1. Pt2Au3 (No. 166): DFT-r2SCAN R at λ = 450 nm 59 %, R at λ = 550 nm 65 %, R at λ = 633 nm 68 %, R at λ = 650 nm 69 %
2. YCr6S8 (No. 148): DFT-r2SCAN elastic modulus c11 101 GPa, elastic modulus c12 34.3 GPa, elastic modulus c13 50.2 GPa, elastic modulus c33 174 GPa, elastic modulus c44 42.0 GPa, elastic modulus c14 15.6 GPa
3. FeZn4 (No. 87): DFT-r2SCAN normalized volume derivative of the magnetic moment, (V/M)(dM/dV) 0.81, bulk modulus −V(∂P/∂V) 109 GPa
4. AgInSiSe4 (No. 82): r2SCAN and r2SCAN+rVV10 (remark: signs depend on the cell's orientation) Pockels coefficient r41 -3.97 pm/V, Pockels coefficient r63 -3.74 pm/V, Pockels coefficient r13 2.05 pm/V, Pockels coefficient r51 1.97 pm/V
5. Sc4NiPd2Ag (No. 166): DFT-r2SCAN (remark: metallic, and in good metals electrons carry most of the heat) K/G 3.03, longitudinal acoustic velocity 4.94 km s⁻¹, vt 2.36 km s⁻¹, mean sound velocity vm 2.66 km s⁻¹, Debye temperature 303 K, minimum lattice thermal conductivity κ_min 0.79 W m⁻¹ K⁻¹
6. LiTc2Br8 (No. 1): r2SCAN+rVV10 effective mass of electrons 5.20 m_e
7. K2Mg2AsP (P4mm), Ba on K's site, site 1b at 0.5 0.5 0.28, in the growth that favours it most: r2SCAN+rVV10 with HSE06 band edges formation energy at the VBM for charge state +1 -1.16 eV, formation energy at the VBM for charge state 0 1.09 eV
8. LiBeAs (No. 129): DFT-r2SCAN wavenumber of the highest-lying longitudinal polar phonon 570 cm⁻¹
9. Cs2KMg2H7 (No. 139): r2SCAN shifted to the HSE06 gap lowest photon energy with direct absorption coefficient α_dir ≥ 1 μm⁻¹ 4.27 eV, computed excess of the optical onset over the energy gap 0.05 eV, lowest photon energy with direct absorption coefficient α_dir ≥ 10 μm⁻¹ 5.07 eV, absorption coefficient at 589 nm from direct transitions 0.00 per μm, η_max of an ideal 0.5 μm thick solar cell (direct transitions only) 0.0 %
10. Co3Al2Si3O12 garnet: revPBE+D3 (remark: D3 may have made this false) C33 292 GPa, C44 85.9 GPa, C66 85.9 GPa
11. GdScO3 (No. 62): DFT-HSE06 computed lowest direct bandgap 6.18 eV
12. Cr2VMoO6 (R3), at 300 K: r2SCAN+U κ_lat (a axis) 17 W m⁻¹ K⁻¹, b-axis lattice thermal conductivity 17 W m⁻¹ K⁻¹, κ_lat (c axis) 18 W m⁻¹ K⁻¹
13. YTiB4 (P6/mmm): DFT-r2SCAN average volume per atom 10.2 A^3/atom
14. SrLaMg4 (F-43m): DFT-r2SCAN mean Bader charge on strontium atoms 1.18 e, mean Bader charge on lanthanum atoms 0.77 e, mean Bader charge on magnesium atoms -0.49 e
15. TlScIn2F6 (No. 148): DFT-r2SCAN E_hull 76 meV per atom, E_coh per atom 4.41 eV/atom, volumetric mass density 5.26 g cm⁻³, formation energy E_f calculated with spin–orbit coupling (SOC) -2.768 eV/atom
16. FePd3 (No. 139): OFR2 (remark: doubtful: it includes the strain energy of another functional's geometry) formation energy -0.08 eV/atom; vs lab value: FePd3 (Pm-3m): formation enthalpy = -63.99 kJ/mol (high-temperature direct synthesis calorimetry)